{"formula": "HgO (Pnma, 8 atoms per cell, diffraction)", "source": "measured", "volume of the unit cell [Å³]": 129}
{"formula": "ZrN (cubic, Fm-3m, 8 atoms per cell)", "source": "measured", "volume of the unit cell [Å³]": 99}
{"formula": "C3H5O3N9 (P21, Z = 2, 100 K, diffraction)", "source": "measured", "volume of the unit cell [Å³]": 398}
{"formula": "In (body-centred tetragonal, I4/mmm, 2 atoms per cell)", "source": "measured", "volume of the unit cell [Å³]": 52}
{"formula": "KCrS2 (NaHF2 type, R-3m, 12 atoms per cell, hexagonal axes)", "source": "measured", "volume of the unit cell [Å³]": 240}
{"formula": "Cs2KMnC6N6 (P21/c, 32 atoms per cell, 10 K, diffraction)", "source": "measured", "volume of the unit cell [Å³]": 694}
{"formula": "CuAlO2 (rhombohedral, R-3m, hexagonal axes, Z = 3)", "source": "measured", "volume of the unit cell [Å³]": 120}
{"formula": "NbAu2 (P6/mmm, Z = 1, diffraction)", "source": "measured", "volume of the unit cell [Å³]": 50}
{"formula": "Ba2LiOsO6 (Fm-3m, Z = 4, 90 K, time-of-flight neutron powder diffraction)", "source": "measured", "volume of the unit cell [Å³]": 528}
{"formula": "Yb2Fe17 (P63/mmc, 38 atoms per cell)", "source": "measured", "volume of the unit cell [Å³]": 505}
{"formula": "Li8Pb3 (R-3m, hexagonal axes, Z = 3, diffraction)", "source": "measured", "volume of the unit cell [Å³]": 628}
{"formula": "YB6 (CaB6 type, Pm-3m, Z = 1)", "source": "measured", "volume of the unit cell [Å³]": 69}